Mg3Ga2Se6 [R3] by r2SCAN+rVV10 → elastic constant C11 56.0 GPa, elastic constant C12 25.3 GPa, elastic constant C13 24.4 GPa, elastic constant C33 80.1 GPa, elastic constant C44 16.0 GPa, elastic constant C14 -0.1 GPa
TiTaMn [Imma] by r2SCAN+SOC → magnetocrystalline anisotropy energy per unit volume 1.37 MJ/m³, E_MCA 0.41 meV per magnetic atom, spin magnetization 0.12 T
Mg6HfO8 [Fm-3m] by r²SCAN → total (electronic + ionic) dielectric constant 11.6
TiMn [Pm-3m], j: 1.2, double counting: fixed, bands: r2scan, kelvin: 600 by r2SCAN+DMFT at 600 K with J = 1.2 eV and a fixed double counting → sensitivity of the electrical resistivity to a factor-of-ten decrease in the assumed scattering rate 47 %
Heusler TiCo2Al by GGA-PBEsol → ΔE_f -0.64 eV/atom [lab value: formation enthalpy = -220 kJ/mol (powder, 298 K, high-temperature direct synthesis calorimetry)]
Cs2RbNa3As2 [R-3m] by N12-SX (remark: doubtful: the cell and its end members may not have kept one structure) → energy relative to the composition-weighted average of Cs3Na3As2 and Rb3Na3As2 in their R-3m forms 17.88 meV per atom
Pd12Ga3Sn [P4/mmm] by r²SCAN → 4d orbital population per Pd atom (occupied states) 9.3, mean energy of the filled palladium 4d states measured from the Fermi level -2.69 eV, 4s orbital population per Ga atom (occupied states) 1.2, mean energy of the filled gallium 4s states measured from the Fermi level -6.43 eV, 4p orbital population per Ga atom (occupied states) 1.9, mean energy of the filled gallium 4p states measured from the Fermi level -3.82 eV
Bi2Se2S [R-3m] by r2SCAN+rVV10 → energy above hull (E_hull) 0.0 meV per atom, cohesive energy 3.16 eV/atom, density ρ 7.20 g cm⁻³, formation energy with SOC -0.337 eV/atom